Calculated properties

Q: What does PBEsol give for SiO2: α-quartz with 1 C and 2 H added, in charge state +2, structure 6273f7?
A: The energy from the start is -2.76 eV.

Task: estimate the r2SCAN result for NaAlO2 in #194.
Answer: shear modulus 99 GPa and Young's modulus 243 GPa

Q: What does r2SCAN+rVV10 give for TiTa2S6 in #162?
A: The formation energy is -1.31 eV/atom.

Task: estimate the PET-OMAD-S (machine-learned potential) result for rock-salt HfN in #225.
Answer: shear modulus (Hill average) 159.6 GPa, Young's modulus (Hill average) 398.4 GPa, elastic constant C11 582.4 GPa, elastic constant C12 104.3 GPa, elastic constant C44 121.1 GPa and Poisson's ratio (Hill average) 0.248
In the lab, HfN (Fm-3m) shows a shear modulus of 202 GPa (cubic), a Young's modulus of 420 GPa (ceramic, 298 K, stoichiometric, porosity unknown), a C11 of 679 GPa (295 K, neutron scattering), a C12 of 119 GPa (295 K, neutron scattering), a C44 of 150 GPa (rock salt) and a Poisson's ratio of 0.25 (cubic).